DFT results

Crystal & Symmetry & Case & Theory & Remark & Result & experimental value \\
\hline
monoclinic Bi2 Pd8 Sb1 & C2/m, #12 & - & r2SCAN & - & 4d orbital population per Pd atom (occupied states) 9.4; Pd 4d-band center vs. E_F (occupied states) -2.77 eV; 6s orbital population per Bi atom (occupied states) 1.7; Bi 6s-band center vs. E_F (occupied states) -11.27 eV; 6p orbital population per Bi atom (occupied states) 3.1; Bi 6p-band center vs. E_F (occupied states) -3.99 eV & - \\
Cmcm YGe(001) on top of P6/mmm SrPd5(10-10) & - & - & r²SCAN+rVV10 & - & work of interfacial separation 3.64 J m⁻²; closest atomic contact across the interface 2.36 angstrom; contact potential difference -1.96 eV & - \\
orthorhombic Eu2 O7 Ta2 & Cmcm, #63 & - & r2SCAN & - & Bader partial charge averaged over Eu sites 1.72 e; Bader partial charge averaged over Ta sites 2.95 e; Bader partial charge averaged over O sites -1.34 e & - \\
tetragonal Au1 Ba2 C1 Ir1 & P4/mmm, #123 & - & r2SCAN & - & luminous transmittance of a 10 nm thick film 45 %; width of the energy range where the principal components of Re ε differ in sign 0.09 eV; mean imaginary dielectric constant ε₂ due to interband transitions at wavelengths of 800 to 2500 nm 6.3 & - \\
cubic ZnS & - & (110) facet & HSE06, as a correction to r²SCAN+rVV10 & - & surface ionization energy (HSE06) 6.76 eV; E_vac − E_C (HSE06) 3.33 eV & surface ionisation energy 7.5 eV ((110) face, photoemission), surface electron affinity 3.8 eV ((110) face, photoemission ionisation energy minus band gap) \\
monoclinic Cd1 Mg5 S6 & C2/m, #12 & - & r2SCAN & - & DOS effective mass m_d* of the conduction band 0.70 m₀; effective conduction band density of states (300 K) 1.5e+19 per cm³; energy separation between the two lowest conduction bands 1.85 eV; effective mass (holes) 0.68 m₀; valence band DOS mass 0.89 m₀; effective density of states in the valence band at 300 K 2.1e+19 per cm³ & - \\
tetragonal Co1 Ir2 Rh9 & P4/mmm, #123 & - & HSE06 & - & calculated bandgap energy 0.0 eV & - \\
monoclinic Ba4 Mn3 O12 Pu1 & C2/m, #12 & - & r²SCAN+U & - & ΔE to next VB (same spin) 0.02 eV & - \\
monoclinic Cl7 Cu10 O16 Pb2 Se4 & Cm, #8 & - & r²SCAN+U+rVV10 & - & E_hull 18 meV atom⁻¹; density 4.62 g/cm3; formation energy per atom including spin-orbit coupling -0.901 eV/atom & - \\
tetragonal Nb1 Rh1 & P4/mmm, #123 & (100) in-plane biaxial strain of +0.8% & r2SCAN & without LO-TO splitting & top zone-centre optical mode 213 cm⁻¹ & - \\
orthorhombic Al1 Se5 Sr2 Tb1 & Cmc21, #36 & Mg_Al center & r²SCAN+rVV10 with HSE06 band edges & 4f levels left out & acceptor ionization energy (0/−) 0.56 eV; (0/−) CTL below the CBM 1.90 eV & - \\
hexagonal Na1 Sb1 Zn1 & P63/mmc, #194 & - & PET-MAD-S 1.6 (machine-learned potential) & - & volume per atom 26 A^3/atom & Na1 Sb1 Zn1 (P4/nmm): volume 24.61 Å³/atom (diffraction) \\
hexagonal ordered Rb0.5Cs0.5YS2 & P-6m2, #187 & - & HSE06+BSE & - & binding energy of the lowest Q = 0 exciton 0.510 eV; refractive index at 589 nm including excitonic effects 2.393 & - \\
BAl3PSb3 & R3m & - & PET-MAD-S 1.6 (machine-learned potential) & - & lowest optical phonon frequency at Γ (imaginary shown as negative) 43.30 cm⁻¹ & - \\
monoclinic Ca1 O3 Sn1 & P21/c, #14 & - & r2SCAN & - & Ca-site V_zz -3.74 ×10²¹ V/m²; electric field gradient asymmetry η at the calcium nucleus 0.26; abs(C_Q) for Ca 3.69 MHz; highest zero-field quadrupole resonance frequency of the Ca nuclei 0.785 MHz; Sn-site V_zz -12.7 ×10²¹ V/m²; electric field gradient asymmetry η at the tin nucleus 0.49 & - \\
monoclinic Cd1 Cu2 Ge1 S1 Se3 & Cm, #8 & pressurized to 3 GPa & PET-MAD-S 1.6 (machine-learned potential) & - & lowest optical phonon frequency at Γ (imaginary shown as negative) 40.61 cm⁻¹ & - \\
MgB2O4 & C2/c & - & diffusion Monte Carlo on cohesion (with LDA's fixed nodes, against r²SCAN) & - & change in cohesive energy on going from DFT to diffusion QMC -0.02 eV/atom & - \\
AgMgGaSe3 & Cm & electrons & HSE06 + spin-orbit coupling & - & S (600 K, doping 1e+18 cm⁻³) -356 uV/K; S (600 K, doping 1e+19 cm⁻³) -172 uV/K; S (600 K, doping 1e+20 cm⁻³) -59 uV/K & - \\
trigonal O8 S2 Tl1 Y1 & P-3m1, #164 & - & r2SCAN & - & Tl-site V_zz 0.173 ×10²¹ V/m²; electric field gradient asymmetry η at the thallium nucleus 0.00; Y-site V_zz -1.28 ×10²¹ V/m²; electric field gradient asymmetry η at the yttrium nucleus 0.00; S-site V_zz -3.38 ×10²¹ V/m²; electric field gradient asymmetry η at the sulfur nucleus 0.00 & - \\
tetragonal Pt5 Ti2 V1 & P4/mmm, #123 & - & r2SCAN & - & ΔH_f -0.8 eV/atom & - \\
monoclinic ordered Mg0.1Hg0.1Zn0.8Se0.6Te0.4 & C2, #5 & - & PET-OMat-S (machine-learned potential) & - & lowest optical phonon frequency at Γ (imaginary shown as negative) 28.38 cm⁻¹ & - \\
MgNi & Fd-3m & - & r2SCAN & - & volume per atom 15 A^3/atom & - \\
rhombohedral F6 Fe1 Mg1 & R-3, #148 & (0001) in-plane biaxial strain of +1.6% & PBEsol & - & maximum local spin moment 3.164 μ_B & - \\
gamma-KNO3 & - & electron transport & r²SCAN + spin-orbit coupling & - & S (900 K, doping 1e+18 cm⁻³) -776 uV/K; S (900 K, doping 1e+19 cm⁻³) -578 uV/K; S (900 K, doping 1e+20 cm⁻³) -380 uV/K; S (900 K, doping 1e+21 cm⁻³) -188 uV/K & - \\
Au5As & P4/mmm & - & r2SCAN & - & bulk resistivity times mean free path along the axis where the product is largest 11.4 ×10⁻¹⁶ Ω m² & - \\
K2ZrBr4Cl2 & C2/m & - & r²SCAN+rVV10 & - & hole effective mass along b 0.77 m₀; effective mass of holes in the c direction 1.3 m₀; hole effective mass perpendicular to the bc plane 41 m₀ & - \\
cubic Mg1 O1 Y3 & Pm-3m, #221 & - & r2SCAN & - & CIELAB lightness 77; a* value -7; color parameter b* 0.00; C* 7 & - \\
orthorhombic As1 Hg1 Na1 O4 & Cmcm, #63 & - & r2SCAN & - & hole effective mass along b 1.2 m₀; effective mass of holes in the c direction 1.3 m₀; hole mass along the a-axis 5.0 m₀ & - \\
CaRhBN & P4/nmm & - & r2SCAN & - & volume-specific absorption cross-section σ_abs/V of a small sphere in H₂O (400–700 nm) 34 μm²/μm³; volume-specific absorption cross-section σ_abs/V of a small sphere in H₂O (700–1350 nm) 5.3 μm²/μm³ & - \\
triclinic C13H9NO4 & P-1, #2 & - & r²SCAN+rVV10 & - & 2p orbital population per C atom (occupied states) 2.6; band center ε_2p − E_VBM of occupied C states -5.79 eV; 1s orbital population per H atom (occupied states) 0.7; band center ε_1s − E_VBM of occupied H states -6.49 eV; 2p orbital population per O atom (occupied states) 4.2; band center ε_2p − E_VBM of occupied O states -5.17 eV & - \\
monoclinic N11 O7 Sc1 Ti4 Zn12 Zr1 & Pc, #7 & (010) facet & r2SCAN & on (010), C next to Sc, H to O & E_ads(dissociated CH4, adjacent fragments, r2SCAN) 0.28 eV & - \\
monoclinic P2 Pt3 & Pc, #7 & - & the learned potential PET-MAD, at its own relaxed structure and not DFT's & - & MLIP-relaxed volume 15.63 A^3/atom; E_f (MLIP energies, MLIP-relaxed geometries) -0.405 eV/atom; machine-learned force field energy above the hull of competing phases at MLFF-optimised geometries 136 meV atom⁻¹ & - \\